Calculated properties

compound	symmetry	case	expt.	method	remark	result
(10-14)-oriented rhombohedral N2TiZn surface	R-3m, no. 166	-	-	r²SCAN	-	surface energy 1.01 J/m²
orthorhombic In2La8Pd	Immm, no. 71	-	-	r²SCAN	-	width of hyperbolic range 0.00 eV; mean interband ε2 from 800 to 2500 nm 48
cubic BiSb3Sn4	Pm-3m, no. 221	-	-	r²SCAN+rVV10	-	field gradient Vzz (Bi) 0.00 ×10²¹ V/m²; field gradient Vzz (Sb) -1.05 ×10²¹ V/m²; field gradient's asymmetry (Sb) 0.00; quadrupole coupling size (Sb) 13.7 MHz; highest NQR line (Sb) 4.12 MHz
monoclinic BEu2IN2	P21/m, no. 11	-	-	r²SCAN	-	bulk over shear modulus 2.32; longitudinal sound speed 3.25 km/s; transverse sound speed 1.70 km/s; mean sound speed 1.90 km/s; Debye temperature 199 K; minimum lattice thermal conductivity 0.46 W/(m K)
tetragonal Ga2NiRu	P4/mmm, no. 123	-	-	r²SCAN	metallic, and in good metals electrons carry most of the heat	bulk over shear modulus 2.26; longitudinal sound speed 5.75 km/s; transverse sound speed 3.03 km/s; mean sound speed 3.39 km/s; Debye temperature 432 K; minimum lattice thermal conductivity 1.2 W/(m K)
SiGe(001) covered by Ni3Ge	-	-	-	r²SCAN with HSE06 band edges	-	electron barrier 0.68 eV; hole barrier 0.35 eV
InGa5P6	P3m1	-	-	PET-OMat-S+D3(BJ) (machine-learned potential)	-	volume 21.1 Å³ per atom
rhombohedral PtSe2	R-3m, no. 166	temperature: 300 K	PtSe2 (P-3m1): thermal conductivity 38.9 W/(m K) (in the basal plane, 42 nm thick flake, from Eg mode, optothermal Raman), thermal conductivity 4.6 W/(m K) (give or take 0.7, along c, at room temperature, by frequency-domain thermoreflectance, on a bulk crystal)	r²SCAN+rVV10	-	lattice thermal conductivity (a) 87 W/(m K); lattice thermal conductivity (b) 87 W/(m K); lattice thermal conductivity (c) 2.4 W/(m K)
rhombohedral Ba3NiO4	R-3c, no. 167	-	-	HLE16	-	net magnetic moment 0.25 μB per atom
tetragonal FeGaMg	P4/nmm, no. 129	-	-	r²SCAN	-	magnetisation 0.54 T; spin polarisation at Fermi level -27 %
trigonal BiF6MnRb	P312, no. 149	-	-	r²SCAN+U	-	mean electron effective mass 1.10 electron masses
monoclinic Ca2PaRb3Se6	C2/m, no. 12	-	-	r²SCAN+rVV10 shifted to the HSE06 gap	-	onset of direct absorption at 1 per μm 3.10 eV; theoretical onset above band gap 0.03 eV; onset of direct absorption at 10 per μm 3.37 eV; direct absorption at 589 nm 0.00 per μm; efficiency of an ideal solar cell 0.5 μm thick by direct absorption 3.0 %
tetragonal AlMo2V3	P4/mmm, no. 123	-	-	r²SCAN	-	quadrupole coupling size (Al) 5.96 MHz; highest NQR line (Al) 1.79 MHz
tetragonal As2CaNi2	I4/mmm, no. 139	-	-	r²SCAN	-	nearest neighbours (Ni–As) 2.34 Å; nearest neighbours (Ca–As) 3.15 Å
junction between In0.1875Ga0.8125As and In0.6875Ga0.3125P (substrate: GaAs(001))	-	-	-	HSE06+SOC	-	electron barrier from the first layer into the second 0.176 eV; hole barrier from the first layer into the second 0.459 eV; theoretical first layer's gap 1.03 eV; theoretical second layer's gap 1.67 eV
Li2PbCdO4	I-42m	-	-	r²SCAN	-	field gradient Vzz (Cd) 8.44 ×10²¹ V/m²; field gradient's asymmetry (Cd) 0.00; field gradient Vzz (O) 10.9 ×10²¹ V/m²; field gradient's asymmetry (O) 0.52; quadrupole coupling size (O) 6.72 MHz; highest NQR line (O) 1.93 MHz